Computed values

TaWMoRh (F-43m)
functional: DFT-PBEsol
bulk modulus: 274 GPa

MgHfS3 (Fddd)
functional: DFT-r2SCAN
bulk modulus: 65 GPa

CsCl-type TiOs
functional: DFT-PBEsol
bulk modulus: 271 GPa

Cu3Au-type PdCu3
functional: DFT-PBEsol
bulk modulus: 179 GPa

zinc-blende GaAs (F-43m), at 6 GPa
functional: DFT-PBEsol
bulk modulus: 96 GPa
measured: GaAs (F-43m) at ambient pressure: bulk modulus = 75.5 GPa (300 K, adiabatic)

Sr2CaNSb (P4/mmm)
functional: DFT-PBEsol
bulk modulus: 53 GPa

BeMgZnTe3 (P3m1)
functional: DFT-PBE
bulk modulus: 43 GPa

Hg4SeS3 (P-43m)
functional: PET-OMAD-S (machine-learned potential)
bulk modulus: 55 GPa

YAgSn (P63mc)
functional: DFT-r2SCAN
bulk modulus: 78 GPa

rock salt NaBr (Fm-3m)
functional: DFT-PBEsol
bulk modulus: 22 GPa
measured: bulk modulus = 19.9 GPa (rocksalt, 293 K)

L21 ScNi2Sn
functional: DFT-PBEsol
bulk modulus: 144 GPa

EuCuBeSi2 (I-4m2)
functional: DFT-r2SCAN
bulk modulus: 96 GPa

BeHgS2 (R3m), +3.6% [0001] uniaxial strain
functional: DFT-PBEsol
bulk modulus: 65 GPa

tetragonal BaO2 (I4/mmm)
functional: DFT-r2SCAN
bulk modulus: 77 GPa
measured: bulk modulus = 105 GPa

Na (Im-3m), under an applied pressure of 4 GPa
functional: DFT-PBEsol
bulk modulus: 21 GPa
measured: Na (Im-3m) at ambient pressure: bulk modulus = 6.3 GPa (293 K)

half-Heusler HfPtGe, +2.4% [001] uniaxial strain
functional: DFT-PBEsol
bulk modulus: 160 GPa

chalcopyrite-type ZnGeP2
functional: DFT-PBEsol
bulk modulus: 83 GPa
measured: bulk modulus = 79 GPa (energy-dispersive x-ray diffraction in a diamond anvil cell)

Y2BiO2 (I4/mmm)
functional: DFT-r2SCAN
bulk modulus: 76 GPa

Ge2SiC (P-4m2), -2% [001] uniaxial strain
functional: DFT-PBEsol
bulk modulus: 116 GPa

Sc3PbC (Pm-3m)
functional: DFT-PBEsol
bulk modulus: 105 GPa

NbCoSn (F-43m)
functional: DFT-r2SCAN
bulk modulus: 169 GPa

Ru2P (Fm-3m)
functional: DFT-PBEsol
bulk modulus: 271 GPa

Sc3AlN4 (Pm-3m)
functional: DFT-PBEsol
bulk modulus: 218 GPa

M'-YTaO4 (P2/c)
functional: DFT-PBEsol
bulk modulus: 156 GPa